Simulation summary

Calculations on n-type conduction in double perovskite Ca2InNbO6 with r2SCAN with spin–orbit coupling yield a Seebeck coefficient at 300 K (doping 1e+18 per cm³) of -514 μV/K, a Seebeck coefficient at 300 K (doping 1e+19 per cm³) of -320 μV/K, a Seebeck coefficient at 300 K (doping 1e+20 per cm³) of -160 μV/K and a Seebeck coefficient at 300 K (doping 1e+21 per cm³) of -69 μV/K.
Calculations on Mg2Al2Se3S2 (P-3m1, #164) with r2SCAN+rVV10 yield a bulk over shear modulus of 1.75, a longitudinal sound speed of 4.63 km/s, a transverse sound speed of 2.64 km/s, a mean sound speed of 2.93 km/s, a Debye temperature of 312 K and a minimum lattice thermal conductivity of 0.70 W/(m K).
With r2SCAN, we obtain for filled skutterudite LaRu4As12 (Im-3, #204) a mean on site force constant (La) of 53 N/m, a mean on site force constant (Ru) of 255 N/m and a mean on site force constant (As) of 170 N/m.
Calculations on YAgGa (C2/m) with r2SCAN yield an interband ε2 (0.5 eV) of 52, an interband ε2 (0.75 eV) of 40, an interband ε2 (1 eV) of 34, an interband ε2 (1.25 eV) of 30, an interband ε2 (1.5 eV) of 20 and an interband ε2 (2 eV) of 13.
With r2SCAN, we obtain for a Mo2C contact to AlN(0001) an interface energy of 2.25 J/m².
With r2SCAN with HSE06 band edges, we obtain for the point defect Bi_i in monoclinic bismuth titanate (at the defect's most favorable μ limit) (remark: From another starting structure this defect rearranged the whole cell, so a lower form exists, its energies are upper limits, and its levels may be wrong) a formation energy with Fermi level at valence band top (charge +4) of -3.79 eV, a formation energy with Fermi level at valence band top (charge +3) of -2.63 eV, a formation energy with Fermi level at valence band top (charge +1) of 3.06 eV and a formation energy with Fermi level at valence band top (charge 0) of 6.81 eV.
With r2SCAN, we obtain for CaCuSi (P6_3/mmc, #194) a nearest neighbours (Cu–Si) of 2.32 Å and a nearest neighbours (Ca–Cu) of 3.17 Å.
Calculations on La4Sb2PSe (P2/m, #10) with r2SCAN+rVV10 yield a colour CIELAB (L*) of 63, a colour CIELAB (a*) of 0.00, a colour CIELAB (b*) of -4 and a colour CIELAB (C*) of 4.
Calculations on a B11 TiAu(101) slab (Ti-terminated, with Au beneath) with r2SCAN yield a tensile surface stress averaged over directions of 2.0 N/m.
With r2SCAN, we obtain for La3Cu2Zn4 (C2/m, #12) (remark: metallic, and in good metals electrons carry most of the heat) a bulk over shear modulus of 3.24, a longitudinal sound speed of 3.60 km/s, a transverse sound speed of 1.69 km/s, a mean sound speed of 1.90 km/s, a Debye temperature of 202 K and a minimum lattice thermal conductivity of 0.50 W/(m K).
Calculations on MgYScNi2 (I-4m2, #119) with PBEsol+DMFT yield a largest lasting moment of a d shell in the paramagnet of 0.038 μB, a largest instantaneous moment of a d shell of 0.977 μB and a mass enhancement of the quasiparticles of 1.082.
Calculations on CaGa4O7 (C2/c, #15) (+1.6% [100] uniaxial strain) with PBEsol yield an energy relative to the unstrained cell of 0.892 meV/atom and a uniaxial stress, positive in tension of 1.458 GPa.
Calculations on La2Ge2Bi (Cmmm) with r2SCAN+rVV10 yield a mean interband ε2 from 800 to 2500 nm of 27.
With r2SCAN, we obtain for Ag3In (I4/mmm) (+1.6% uniaxial strain along [001]) a volume of 18 Å³/atom. In experiments on unstrained Ag3In (Pm-3m), the volume is 17.79 Å³/atom (diffraction).
With HSE06 with spin–orbit coupling, we obtain for electrons in HfGeSe (P4/nmm) a Seebeck coefficient at 600 K (doping 1e+19 per cm³) of 17 μV/K, a Seebeck coefficient at 600 K (doping 1e+20 per cm³) of -4 μV/K and a Seebeck coefficient at 600 K (doping 1e+21 per cm³) of -67 μV/K.
With r2SCAN, we obtain for La2Cu3AuAl4 (P-4m2, #115) a calculated band gap of 0.0 eV.
With HSE12s, we obtain for PdAuAg2 (P-3m1) a calculated band gap of 0.0 eV.
Calculations on MgO (Ibam) (at 300 K) with r2SCAN yield a lattice thermal conductivity (a) of 24 W/(m K), a lattice thermal conductivity (b) of 25 W/(m K) and a lattice thermal conductivity (c) of 70 W/(m K). Experimentally, MgO (Fm-3m) has a thermal conductivity of 36 W/(m K) (filler material). Experimentally, MgO (cubic, Fm-3m) has a thermal conductivity of 37.7 W/(m K) (311 K).
With r2SCAN+rVV10, we obtain for AsTe (P-3m1, #164) an electrons per atom (filled shells, Te 5p) of 4.1 and a band centre from the Fermi level (filled shells, Te 5p) of -3.29 eV.
Calculations on K2CdBrCl3 (Immm) with r2SCAN+rVV10 yield an energy above hull of 72 meV/atom, a cohesive energy of 3.02 eV/atom and a density of 2.88 g/cm³.
With r2SCAN+rVV10, we obtain for Hg3ZnTe4 (P-43m, #215) a net magnetic moment of 0.0 μB/atom.
With r2SCAN+rVV10, we obtain for Ba2ZnAs2 (P2_1/c, #14) a nearest neighbours (Zn–As) of 2.30 Å and a nearest neighbours (Ba–As) of 3.24 Å.
Calculations on MgZnPb2As4 (I-4, #82) with PBEsol (remark: without LO-TO splitting) yield a highest zone-center phonon frequency of 298 cm-1.
With r2SCAN, we obtain for YCu3Ga4 (P4/mmm, #123) an electrons per atom (filled shells, Y 4d) of 2.1, a band centre from the Fermi level (filled shells, Y 4d) of -2.35 eV, an electrons per atom (filled shells, Cu 3d) of 9.7, a band centre from the Fermi level (filled shells, Cu 3d) of -3.64 eV, an electrons per atom (filled shells, Ga 4s) of 1.2 and a band centre from the Fermi level (filled shells, Ga 4s) of -6.59 eV.
Calculations on the (100) surface of CsTbP4O12 (P21) (ending in O over O and P) with r2SCAN yield an outer atoms move out from slab middle (O) of 0.17 Å.
Calculations on the B_Si-F_O complex in α-quartz silica with r2SCAN (remark: B_Si–F_O(-2) has rearranged away from the named sites) yield a metastable transition level above valence band (-1/-2) of 5.33 eV.
With optB86b-vdW, we obtain for CuInSn (P4_2/mmc, #131) a formation energy of 0.0 eV/atom.
With HSE06, we obtain for chalcopyrite-type BeSiP2 a calculated band gap of 1.9 eV.
Calculations on positive charge carriers (holes) in BaGe4O9 (barium tetragermanate) (P321, #150) with r2SCAN with spin–orbit coupling yield a highest power factor over relaxation time (300 K) of 18 ×10¹⁰ W/(m K² s) and a highest power factor over relaxation time (600 K) of 17 ×10¹⁰ W/(m K² s).
Calculations on Fm-3m ScAs(100) on F-43m TmNiSb(100) with r2SCAN+rVV10 (remark: this method failed a lab check: work of separation) yield a work of separation of 1.72 J/m².
With r2SCAN+rVV10, we obtain for LaHf3As4 (P6_3/mmc, #194) a density of 9.31 g/cm³, an energy above competing phases of 113 meV/atom, a cohesive energy of 5.79 eV/atom and a states at Fermi level of 0.37 per eV per atom.
Calculations on CuGaRhS4 (P4_122, #91) with r2SCAN yield a plasma frequency of 1.34 eV, a rms Fermi velocity of 1.15 ×10⁵ m/s, a resistivity times mean free path of 32.7 ×10⁻¹⁶ Ω m², a lowest plasma frequency of 1.27 eV, a highest plasma frequency of 1.38 eV and a resistivity times mean free path along best axis of 31.5 ×10⁻¹⁶ Ω m².